Simulation summary

As measured, MgO (Fm-3m) has a thermal conductivity of 60 W/(m K) (295 K). Boltzmann equation in r2SCAN+rVV10 predicts that MgO [F-43m] has a lattice thermal conductivity anisotropy ratio κ_max/κ_min at 300 K (BTE, r2SCAN) of 1.00, a lowest principal lattice thermal conductivity at 300 K from the phonon Boltzmann equation with r2SCAN force constants of 128.82 W m-1 K-1, a mean fractional phonon linewidth ⟨Γ/ω⟩ at T = 300 K from vdW-corrected r²SCAN of 0.4 % and a Tr(κL)/3 at 300 K from DFT (r2SCAN) and the Boltzmann transport equation of 128.82 W m-1 K-1.